First-principles data

Calculations on WMoRuRh (P4mm, #99) (1:1 superlattice) with DFT (PBEsol) yield a formation energy from the elements of -0.08 eV atom⁻¹.

Calculations on RhRu2O6 (C2/m, #12) with r2SCAN meta-GGA yield a formation energy from the elements of -1.06 eV atom⁻¹.

With r2SCAN+rVV10, we obtain for Ca2Bi3 (Pnna, #52) a formation energy from the elements of -0.75 eV atom⁻¹.

With r2SCAN meta-GGA, we obtain for Y7Ir2Se2 (Imm2, #44) a formation energy from the elements of -1.16 eV atom⁻¹.

Calculations on rhombohedral Cs4PbBr6 with PBE0 yield a formation energy from the elements of -1.74 eV atom⁻¹.

Calculations on KCu4AsS4 (P2_1, #4) with r2SCAN meta-GGA yield a formation energy from the elements of -0.47 eV atom⁻¹.

With PET-OMat-S (machine-learned potential), we obtain for LaAu (Pnma) a formation energy from the elements of -0.85 eV atom⁻¹.

With r2SCAN+U, we obtain for CaLa2Fe3O9 (Pnma, #62) a formation energy from the elements of -2.64 eV atom⁻¹.

With BEEF-vdW, we obtain for GdYO2 (P6_3/mmc, #194) a formation energy from the elements of -2.92 eV atom⁻¹.

Calculations on CrRe3N2 (P-6m2, #187) (non-spin-polarized) with r2SCAN meta-GGA yield a formation energy from the elements of -0.21 eV atom⁻¹.

With r2SCAN meta-GGA, we obtain for SrHf7O15 (P1) a formation energy from the elements of -3.69 eV atom⁻¹.

With rVV10, we obtain for CdCl2-type NiI2 (R-3m) a formation energy from the elements of -0.12 eV atom⁻¹. Experiment gives NiI2 (R-3m) a formation enthalpy of -96.42 kJ/mol (298.15 K, value selected in a critical review of measurements).

Calculations on Na4SnO4 (P-1) with r2SCANh yield a formation energy from the elements of -1.70 eV atom⁻¹.

Calculations on Li2InGaSe2Te2 (P1, #1) with r2SCAN meta-GGA yield a formation energy from the elements of -0.86 eV atom⁻¹.

Calculations on Mo2ZrCN2 (P3m1, #156) with TPSS (remark: doubtful: it includes the strain energy of another functional's geometry) yield a formation energy from the elements of -0.56 eV atom⁻¹.

With r2SCAN+U+rVV10, we obtain for MgVBr4 (P2/m, #10) a formation energy from the elements of -1.46 eV atom⁻¹.